Calculated properties

| Compound | Space group | System | Functional | Result | experimental value |
|---|---|---|---|---|---|
| CoZnAl₂ | P2₁/c, no. 14 | treated as non-magnetic | r2SCAN | formation energy from the elements -0.21 eV atom⁻¹ | - |
| ScAlN₂ | P3m1, no. 156 | - | GW (G₀W₀@PBEsol) | calculated electronic band gap 4.31 eV | - |
| HT-LCO | - | - | PET-OMat-S (machine-learned potential) | average volume per atom 8.1 Å3/atom | volume 8.06 Å³/atom (diffraction) |
| FeTcF₇ | P1̄, no. 2 | - | r2SCAN | magnetic polarization (J = μ_0M) from r2SCAN 0.00 T | - |